DFT results

r²SCAN+rVV10 with HSE06 band edges predicts that sulfur-site chlorine in tetragonal AlPS₄ in P-42c, #112 has a zero phonon line (hole capture at charge -1) of 2.01 eV, a relaxation energy (hole capture at charge -1) of 0.73 eV, a mean phonon energy (hole capture at charge -1) of 35 meV, a lower bound on the Huang Rhys factor (hole capture at charge -1) of 20.8, a classical barrier to nonradiative capture (hole capture at charge -1) of 0.57 eV and an emission peak if radiative (hole capture at charge -1) of 1.29 eV.

BEEF-vdW predicts that trigonal Zr-Au-Zn-Al compound Zr₂Au₄ZnAl in P-3m1, #164 has a formation energy of -0.41 eV/atom.

DFT-r2SCAN gives trigonal Y₃As₂S in P-3m1, #164 a unscreened plasma energy of free electrons of 4.38 eV, a lowest plasmon of 1.39 eV, a width of clear window above plasmon of 0.29 eV, a sunlight absorbed by an opaque piece of 59 %, a daylight through a 10 nm film of 61 % and a width of hyperbolic range of 0.00 eV.

r²SCAN+rVV10 predicts that orthorhombic Ba₂SnSbS₅ in Cmc2₁, #36 has a density of 4.58 g/cm³.

HSE03 gives tetragonal Ti-Pt compound Ti₂Pt in I4/mmm, #139 a density of states within about 0.2 eV of the Fermi level of 0.450 states/eV per atom and a mean Fermi velocity of 6.138 10⁵ m/s.

DFT-r2SCAN gives CaHfZn17 in R3m an electrons per atom (filled shells, Hf 5d) of 3.9, a band centre from the Fermi level (filled shells, Hf 5d) of -2.03 eV, an electrons per atom (filled shells, Zn 3d) of 10 and a band centre from the Fermi level (filled shells, Zn 3d) of -7.88 eV.

DFT-HSE06 gives trigonal scandium titanium tin nitride (ScTiSnN) in P-3m1, #164 a density of states within about 0.2 eV of the Fermi level of 0.331 states/eV per atom.

r²SCAN with HSE06 band edges gives an oxygen vacancy in monoclinic strontium calcium hafnium oxide (Sr₃CaHf₄O₁₂) in Pm, #6 (site 1b, x/a = 0.07, y/b = 0.5, z/c = 0.51) (remark: further charges may be stable) a transition level above valence band (+2/+1) of 3.58 eV, a transition level below conduction band (+2/+1) of 2.33 eV, a transition level above valence band (+1/0) of 4.54 eV and a transition level below conduction band (+1/0) of 1.37 eV.

HSE06+BSE gives SrO in F-43m (on the lattice of BaO) a binding energy of the lowest direct exciton of 0.698 eV, an energy of the lowest bright exciton of 3.178 eV and a refractive index at 589 nm with excitons of 2.059. As measured, unstrained SrO (Fm-3m) has a refractive index of 1.87 (at 589.3 nm, 293 K).

optPBE-vdW gives orthorhombic Au-In-Sn compound AuInSn in Ima2, #46 a volume of 24.4 Å³/atom.

DFT-r2SCAN predicts that rhombohedral calcium phosphide (Ca₃P₂) in R-3c, #167 has a volume of 29.0 Å³/atom.

r²SCAN+rVV10 gives YCuTe2 in P3m1 a shear modulus of 26.7 GPa, a Young's modulus of 69.3 GPa, a Poisson ratio of 0.30, a density of 6.10 g/cm³, a hydrostatic bulk modulus of 57.2 GPa and a universal anisotropy index of 0.56.

DFT-r2SCAN predicts that orthorhombic Ag-Au-Sn compound Ag₆Au₅Sn in Immm, #71 has a volume of 17.9 Å³/atom.

DFT-r2SCAN gives orthorhombic Ba-Mg-Ir compound BaMg₂Ir in Cmcm, #63 a mean Bader charge (Ba) of 1.07 e, a mean Bader charge (Mg) of 1.18 e and a mean Bader charge (Ir) of -3.44 e.

DFT-r2SCAN predicts that post-perovskite MgGeO₃ has a volume of 9.1 Å³/atom. In experiments on MgGeO3 (C2/c), the volume is 10.88 Å³/atom (293 K, diffraction).

r²SCAN with HSE06 band edges predicts that zinc-site aluminum in orthorhombic Cu₂ZnSiS₄ (remark: further charges may be stable) has a unpaired electrons (charge +1) of 0.00 and a unpaired electrons (charge 0) of 1.